Computed values

crystal & space group & system & functional & bulk elastic modulus [GPa] & measured \\
\hline
ordered Ga0.6Al0.4P0.8As0.2 & Imm2, orthorhombic & - & SevenNet-l3i5 (machine-learned potential) & 75 & - \\
AgGaO2 & Pna21 & - & r²SCAN+rVV10 & 93 & AgGaO2 (delafossite, R-3m): bulk modulus 172 GPa (powder, high-pressure X-ray diffraction) \\
PbAl & P4/mmm, tetragonal & - & DFT-PBEsol & 53 & - \\
TiPdGe & P21/m & - & DFT-r2SCAN & 165 & - \\
NbV2HfN4 & P-6m2, hexagonal & - & PET-OMAD-S (machine-learned potential) & 292 & - \\
ordered BiBr1.5I1.5 & Cm, monoclinic & - & MACE-MPA-0+D3(BJ) (machine-learned potential) & 8 & - \\
Cs2AgInCl6 double perovskite & Fm-3m & - & DFT-PBEsol & 32 & - \\
Co5Al3O12 & C2/m & - & r²SCAN+U & 228 & - \\
AlB2-type TaB2 & P6/mmm, hexagonal & at 6 GPa & DFT-PBEsol & 344 & TaB2 (AlB2-type hexagonal, P6/mmm): bulk modulus 336.3 GPa (powder, equation of state from high-pressure X-ray diffraction) \\
Pt2NiPdSi2 & P-4m2 & 1 + 1 superlattice & MACE-MPA-0 (machine-learned potential) & 171 & - \\
B4 ZnO & - & - & DFT-PBEsol & 147 & bulk modulus 139.9 GPa (ultrasonics) \\
Ag2PtLa & Cmcm, orthorhombic & - & DFT-PBE & 84 & - \\